Computed values

Calculations on Ti3MoC4 [P4/mmm, No. 123] with r2SCAN meta-GGA yield an enthalpy of formation of -0.74 eV atom⁻¹. With r2SCAN meta-GGA, we obtain for Y2Ni2Hg [Cmmm, No. 65] an enthalpy of formation of -0.49 eV atom⁻¹. With HSE06 hybrid DFT, we obtain for LiCuF4 [Cmmm, No. 65] an enthalpy of formation of -2.03 eV atom⁻¹. Calculations on Tl4SnTe3 [I4/mcm, No. 140] with r2SCAN+rVV10 yield an enthalpy of formation of -0.33 eV atom⁻¹. With r2SCAN+rVV10, we obtain for LiH5TeO6 [Pc, No. 7] an enthalpy of formation of -1.25 eV atom⁻¹. Calculations on Na4I3Br [Pm-3m] with r2SCAN+rVV10 yield an enthalpy of formation of -1.54 eV atom⁻¹. Calculations on Si7C4Ge3 [Imm2] with DFT (PBEsol) yield an enthalpy of formation of 0.20 eV atom⁻¹. Calculations on wurtzite BN with rev-vdW-DF2 yield an enthalpy of formation of -1.34 eV atom⁻¹. Experimentally, it has a formation enthalpy of -263.2 kJ/mol (powder, 298.15 K, fluorine bomb calorimetry). Calculations on ZnSiAsP [Pmm2] with r2SCAN meta-GGA yield an enthalpy of formation of -0.29 eV atom⁻¹. Calculations on Fe4PSe3 [P4mm, No. 99] with r2SCAN+rVV10 yield an enthalpy of formation of -0.26 eV atom⁻¹. With r2SCAN meta-GGA, we obtain for Cs2BiF5 [I4mm, No. 107] an enthalpy of formation of -2.74 eV atom⁻¹. With r2SCAN+D4, we obtain for Se4O8 [I-4, No. 82] an enthalpy of formation of -0.65 eV atom⁻¹. In experiments on SeO2 (tetragonal, P42/mbc), the formation enthalpy is -225.4 kJ/mol (298.15 K). With r2SCAN meta-GGA, we obtain for ScNi2Zn [Fm-3m] an enthalpy of formation of -0.40 eV atom⁻¹. With DFT (PBE), we obtain for cubic Laves phase UIr2 an enthalpy of formation of -0.56 eV atom⁻¹. With r2SCAN+D4, we obtain for Hf2Se3S3 [Pm, No. 6] an enthalpy of formation of -1.30 eV atom⁻¹. With r2SCAN meta-GGA, we obtain for Y2GaSbO7 [Imma, No. 74] an enthalpy of formation of -2.82 eV atom⁻¹. Calculations on Ti2InGe [P63/mmc, No. 194] with MACE-MPA-0 (machine-learned potential) yield an enthalpy of formation of -0.20 eV atom⁻¹. Calculations on AlSbI5 [C2, No. 5] with r2SCAN+rVV10 yield an enthalpy of formation of -0.53 eV atom⁻¹. Calculations on MoRu2Al [Fm-3m] with AM05 yield an enthalpy of formation of -0.28 eV atom⁻¹. Calculations on Rb3La(O2)3 [P-62m, No. 189] with HSE06 hybrid DFT yield an enthalpy of formation of -1.33 eV atom⁻¹. With r2SCAN meta-GGA, we obtain for Ba2ScIrO6 [Fm-3m, No. 225] an enthalpy of formation of -2.65 eV atom⁻¹. With r2SCAN+rVV10, we obtain for BaCd3Te4 [P3121, No. 152] an enthalpy of formation of -0.85 eV atom⁻¹. Calculations on siegenite (Ni2CoS4) with DFT (PBE) yield an enthalpy of formation of -0.39 eV atom⁻¹. With DFT (PBEsol), we obtain for NbTiMo2 [Fm-3m, No. 225] an enthalpy of formation of -0.10 eV atom⁻¹.